compound, symmetry, method, remark, result, experiment
Fe₂IrPt, #139, r²SCAN, -, maximum on-site magnetic moment 3.29 μB; μ_0M 0.00 T; absolute DOS spin polarization at E_F 0.0 %; energy advantage of parallel spin alignment over the best alternative arrangement -141 meV per magnetic atom, "FePt0.5Ir0.5 (alloy): ordered moment = 3 μB (powder, for Fe, neutron diffraction)"
MnU₂O₆, #71, r²SCAN+U, -, maximum on-site magnetic moment 4.36 μB; μ_0M 0.00 T; energy advantage of parallel spin alignment over the best alternative arrangement -2 meV per magnetic atom, -
MnCr₂O₅, #9, r²SCAN+U, -, maximum on-site magnetic moment 2.64 μB; μ_0M 0.00 T; energy advantage of parallel spin alignment over the best alternative arrangement -18.4 meV per magnetic atom, -
CuNiTe2O8, P21/c, HSE06, -, maximum on-site magnetic moment 1.72 μB; μ_0M 0.00 T; energy advantage of parallel spin alignment over the best alternative arrangement -10 meV per magnetic atom, -
Cs₆EuTe₄, #215, PBE, -, maximum on-site magnetic moment 6.92 μB; μ_0M 0.12 T; energy advantage of parallel spin alignment over the best alternative arrangement 0.0 meV per magnetic atom, -
V₂F₇, #74, r²SCAN+rVV10, -, maximum on-site magnetic moment 1.50 μB; μ_0M 0.29 T; energy advantage of parallel spin alignment over the best alternative arrangement 4 meV per magnetic atom, -
MnWBr₅, #12, r²SCAN+U+rVV10, -, maximum on-site magnetic moment 4.44 μB; μ_0M 0.00 T; energy advantage of parallel spin alignment over the best alternative arrangement -129 meV per magnetic atom, -
Li3Ni2RuO6, C2, r²SCAN+U, -, maximum on-site magnetic moment 1.67 μB; μ_0M 0.00 T; energy advantage of parallel spin alignment over the best alternative arrangement -39 meV per magnetic atom, -
Cs₄NiO₅, #2, r²SCAN+U, the magnetic order is undecided, maximum on-site magnetic moment 0.82 μB; μ_0M 0.05 T; energy advantage of parallel spin alignment over the best alternative arrangement 0.0 meV per magnetic atom, -
K₂CrS₂, #71, PBE, -, maximum on-site magnetic moment 3.23 μB; μ_0M 0.00 T; energy advantage of parallel spin alignment over the best alternative arrangement -11 meV per magnetic atom, -
Cr3Ti3O8, R-3m, r²SCAN, -, maximum on-site magnetic moment 3.15 μB; μ_0M 0.60 T; absolute DOS spin polarization at E_F 100 %; energy advantage of parallel spin alignment over the best alternative arrangement -24 meV per magnetic atom, -
VS3, C2/m, r²SCAN, -, maximum on-site magnetic moment 0.76 μB; μ_0M 0.08 T; absolute DOS spin polarization at E_F 81 %; energy advantage of parallel spin alignment over the best alternative arrangement 5.8 meV per magnetic atom, -
NiCoMnF₆, #163, r²SCAN+U, -, maximum on-site magnetic moment 4.26 μB; μ_0M 0.67 T; energy advantage of parallel spin alignment over the best alternative arrangement -27 meV per magnetic atom, -
ZrMn₂FeIr₄, #139, r²SCAN, -, maximum on-site magnetic moment 3.85 μB; μ_0M 0.43 T; absolute DOS spin polarization at E_F 31 %; energy advantage of parallel spin alignment over the best alternative arrangement -20.2 meV per magnetic atom, -
Gd₂Os₂O₁₁, #139, r²SCAN, -, maximum on-site magnetic moment 6.90 μB; μ_0M 0.00 T; energy advantage of parallel spin alignment over the best alternative arrangement -2 meV per magnetic atom, -
Sr₂CrTaO₆, #87, PBE, -, maximum on-site magnetic moment 2.26 μB; μ_0M 0.00 T; energy advantage of parallel spin alignment over the best alternative arrangement -47 meV per magnetic atom, -
Eu2Rh5B4, Fmmm, r²SCAN, -, maximum on-site magnetic moment 6.69 μB; μ_0M 1.01 T; absolute DOS spin polarization at E_F 72 %; energy advantage of parallel spin alignment over the best alternative arrangement 15 meV per magnetic atom, -
MgMn₄Se₅, #82, HSE06, -, maximum on-site magnetic moment 4.40 μB; μ_0M 0.00 T; energy advantage of parallel spin alignment over the best alternative arrangement -64 meV per magnetic atom, -
ScRh3B, Pm, r²SCAN, the magnetic order is undecided, maximum on-site magnetic moment 0.19 μB; μ_0M 0.03 T; absolute DOS spin polarization at E_F 4 %, -
SrCo2SiP, I4mm, r²SCAN+rVV10, the magnetic order is undecided, maximum on-site magnetic moment 0.55 μB; μ_0M 0.00 T; absolute DOS spin polarization at E_F 0.0 %; energy advantage of parallel spin alignment over the best alternative arrangement -1.5 meV per magnetic atom, -
Gd2Mg2CuAg3, Pn-3m, PBE, -, maximum on-site magnetic moment 7.05 μB; μ_0M 1.02 T; absolute DOS spin polarization at E_F 1 %; energy advantage of parallel spin alignment over the best alternative arrangement 4 meV per magnetic atom, -
CuNi₂O₃, #12, r²SCAN+U, -, maximum on-site magnetic moment 1.65 μB; μ_0M 0.00 T, -
Eu₂NiO₄, #139, r²SCAN+rVV10, the magnetic order is undecided, maximum on-site magnetic moment 6.20 μB; μ_0M 1.92 T; absolute DOS spin polarization at E_F 100 %; energy advantage of parallel spin alignment over the best alternative arrangement 2 meV per magnetic atom, -
double perovskite Ba₂MnWO₆, -, PBE, -, maximum on-site magnetic moment 4.08 μB; μ_0M 0.00 T; energy advantage of parallel spin alignment over the best alternative arrangement -26 meV per magnetic atom, "ordered moment = 4.5 μB (for Mn, give or take 0.1, at 2 K, by neutron diffraction, on a powder)"
K₃Mn₂P₂F, #166, r²SCAN, -, maximum on-site magnetic moment 3.99 μB; μ_0M 0.00 T; energy advantage of parallel spin alignment over the best alternative arrangement -120 meV per magnetic atom, -
Ca₃Cu₂FeN₄, #47, r²SCAN, -, maximum on-site magnetic moment 2.07 μB; μ_0M 0.00 T; absolute DOS spin polarization at E_F 0.0 %; energy advantage of parallel spin alignment over the best alternative arrangement -192.7 meV per magnetic atom, -
Ti₄NbTc, #12, r²SCAN, the magnetic order is undecided, maximum on-site magnetic moment 0.20 μB; μ_0M 0.09 T; absolute DOS spin polarization at E_F 2 %; energy advantage of parallel spin alignment over the best alternative arrangement 0.7 meV per magnetic atom, -
MnTiSe₄, #10, r²SCAN+rVV10, the magnetic order is undecided, maximum on-site magnetic moment 3.25 μB; μ_0M 0.27 T; absolute DOS spin polarization at E_F 76 %; energy advantage of parallel spin alignment over the best alternative arrangement 2 meV per magnetic atom, -
Ba₄Mn₂Nb₂O₁₁, #12, r²SCAN+U, -, maximum on-site magnetic moment 3.94 μB; energy advantage of parallel spin alignment over the best alternative arrangement -33 meV per magnetic atom, -
Sr₂FeRhO₆, #166, r²SCAN, -, maximum on-site magnetic moment 3.71 μB; μ_0M 0.47 T; absolute DOS spin polarization at E_F 100 %; energy advantage of parallel spin alignment over the best alternative arrangement 15 meV per magnetic atom, -
NaMn₂SnS₆, #12, r²SCAN, the magnetic order is undecided, maximum on-site magnetic moment 3.38 μB; μ_0M 0.00 T; energy advantage of parallel spin alignment over the best alternative arrangement -2.6 meV per magnetic atom, -
Fe₂Be, #139, r²SCAN, -, maximum on-site magnetic moment 2.56 μB; μ_0M 1.78 T; absolute DOS spin polarization at E_F 48 %; energy advantage of parallel spin alignment over the best alternative arrangement 103 meV per magnetic atom, -